First-principles data

According to PBEsol, Zn2InTi3 [P4/mmm, no. 123] has a density of states within about 0.2 eV of the Fermi level of 1.039 states/eV per atom, a shear modulus (Hill average) of 55.05 GPa, a Young's modulus (Hill average) of 142.9 GPa, an elastic constant C11 of 158.0 GPa, an elastic constant C12 of 96.89 GPa and an elastic constant C13 of 96.42 GPa.
At the r²SCAN+rVV10 level, Cs3Dy3ZrS8 [R-3m] shows an electron mass (in the ab plane) of 0.56 m_e and an electron mass (along c) of 0.90 m_e.
According to r2SCAN, CuPd4Nb [C2/m, no. 12] has a nearest neighbours (Nb–Pd) of 2.66 Å and a nearest neighbours (Pd–Cu) of 2.67 Å.
At the HSE06 level, a Ga vacancy adjacent to Si at the In position (V_Ga–Si_In) in CuAu-I ordered In0.5Ga0.5As (alloy in an ordered configuration) (remark: Si_In–v_Ga(0) may not be converged; Si_In–v_Ga can rearrange into a lower defect) shows a net spin moment (charge 0) of 0 μB.
At the r²SCAN+U level, Cr5O10P2 [P-1, no. 2] shows a largest spin moment within a sphere of 3.05 μB.
At the rMGGAC level, Y2S3 [P-3m1] shows a calculated smallest direct gap of 2.838 eV. Experiment gives Y2S3 (monoclinic, P21/m) a band gap of 2.58 eV.
According to r2SCAN, La6RuRh2Pd [R3] has a field gradient Vzz (Ru) of -5.02 ×10²¹ V/m², a field gradient's asymmetry (Ru) of 0.00, a quadrupole coupling size (Ru) of 55.9 MHz, a highest NQR line (Ru) of 16.8 MHz, a field gradient Vzz (Pd) of -6.69 ×10²¹ V/m² and a field gradient's asymmetry (Pd) of 0.00.
At the r²SCAN+rVV10 level, C13H10BrClN2PdS [P-1, no. 2] shows a mean Bader charge (Cl) of -0.25 e.
According to HSE06, chalcopyrite MgSiAs2 has a calculated band gap of 1.84 eV. Measurements on it find an optical gap of 1.83 eV (at an unstated temperature).
According to r2SCAN, Pt2Rh3Co [C2/m, no. 12] has a sizes of spin moments (with spin-orbit coupling, Co) of 2.28 μB and a sizes of spin moments (with spin-orbit coupling, Pt) of 0.20 μB.
According to r2SCAN, Mo2PtC [P-3m1] has a formation energy of -0.14 eV/atom.
According to r2SCAN, Ni6YGe4 [P-6m2, no. 187] has an electrons per atom (filled shells, Ge 4p) of 3.1 and a band centre from the Fermi level (filled shells, Ge 4p) of -4.23 eV.